Computed values

When V2Pt3 (I4/mmm, tetragonal) is calculated with r2SCAN meta-GGA, the formation energy is -0.60 eV per atom.

We ran HSE06 hybrid DFT on BaMgAs2 (P-6m2, hexagonal) (remark: doubtful: it includes the strain energy of another functional's geometry) and found that its formation energy is -0.84 eV per atom.

We ran r²SCAN+rVV10 on Zr4C3Bi2 (P-3m1, trigonal) and found that its formation energy is -0.86 eV per atom.

When Zn2Ge (Fm-3m, cubic) is calculated with DFT (PBEsol), the formation energy is 0.09 eV per atom.

We ran r2SCAN meta-GGA on Heusler Ru2MnSn and found that its formation energy is -0.22 eV per atom.

We ran DFT-LDA on infinite-layer SrCuO2 (P4/mmm) (remark: doubtful: it includes the strain energy of another functional's geometry) and found that its formation energy is -1.99 eV per atom.

We ran vdW-DF on V2InC (P63/mmc) (remark: doubtful: it includes the strain energy of another functional's geometry) and found that its formation energy is -0.32 eV per atom.

When Pt4AuZn (P4/mmm, tetragonal) is calculated with r2SCAN meta-GGA, the formation energy is -0.19 eV per atom.

When V2Mo2C3 (I4/mmm, tetragonal) is calculated with r2SCAN meta-GGA, the formation energy is -0.32 eV per atom.

When Ba2HfZrN4 (P4mm, tetragonal) is calculated with r2SCAN meta-GGA, the formation energy is -1.55 eV per atom.

When GaSiAsTe2 (Cc, monoclinic) is calculated with HSE06 hybrid DFT, the formation energy is -0.18 eV per atom.

When Ti6Ge2Si (P-62m) is calculated with r2SCAN meta-GGA, the formation energy is -0.70 eV per atom.

When Cu3Au-type PdAu3 is calculated with DFT-LDA, the formation energy is -0.08 eV per atom. As measured, PdAu3 (alloy, Fm-3m) has a formation enthalpy of -32 kJ/mol (298 K, direct reaction calorimetry).

We ran r2SCAN meta-GGA on BiCu(PO4)2 (P21/m) and found that its formation energy is -1.77 eV per atom.

We ran r2SCAN meta-GGA on V6C5 (P3112, trigonal) and found that its formation energy is -0.66 eV per atom.

When CsCdBiBr6 (P312) is calculated with SevenNet-0 (machine-learned potential), the formation energy is -1.19 eV per atom.

We ran r²SCAN+U on a random alloy of Y0.75Ca0.25TiO3 (Pnma) and found that its formation energy is -3.56 eV per atom.

We ran r²SCAN+rVV10 on Ni5SnSe2 (I4/mmm) and found that its formation energy is -0.28 eV per atom.

We ran r2SCAN meta-GGA on YCo3 (R-3m) and found that its formation energy is -0.09 eV per atom.

We ran PET-OMat-S (machine-learned potential) on TiTa2Mo (P4/mmm, tetragonal) and found that its formation energy is -0.06 eV per atom.

We ran r²SCAN+U on K6MnF8 (Fm-3m, cubic) and found that its formation energy is -2.96 eV per atom.

We ran r2SCAN meta-GGA on Na4CsI5 (Immm, orthorhombic) and found that its formation energy is -1.61 eV per atom.

We ran r2SCAN meta-GGA on KFeRhSe3 (P-1, triclinic) and found that its formation energy is -0.75 eV per atom.

We ran r2SCAN meta-GGA on LiMn2Si4B24 (P1, triclinic) and found that its formation energy is -0.09 eV per atom.

When Er2Cu(SO4)2(TeO3)2 (P-1, triclinic) is calculated with r²SCAN+U, the formation energy is -2.10 eV per atom.

When Rb2RuBr2F4 (P-1, triclinic) is calculated with r2SCAN meta-GGA, the formation energy is -2.10 eV per atom.

We ran DFT (PBE) on Ca12Al14O33 (I-4, tetragonal) and found that its formation energy is -3.03 eV per atom. Measurements on Ca12Al14O33 (I-43d) find a formation enthalpy of -4617 kcal/mol (298 K).

When ErSi2 (P6/mmm, hexagonal) is calculated with DFT (PBEsol), the formation energy is -0.57 eV per atom.

We ran rev-vdW-DF2 on BaCa3Pb8 (R32, rhombohedral) (remark: doubtful: it includes the strain energy of another functional's geometry) and found that its formation energy is -0.15 eV per atom.

We ran r2SCAN meta-GGA on ScZrPSe (R3m, rhombohedral) and found that its formation energy is -1.65 eV per atom.

We ran HSE06 hybrid DFT on GaAl2C (R-3m) (remark: doubtful: it includes the strain energy of another functional's geometry) and found that its formation energy is -0.04 eV per atom.

When Ba2CuF7 (C2/c, monoclinic) is calculated with r2SCAN meta-GGA, the formation energy is -3.13 eV per atom.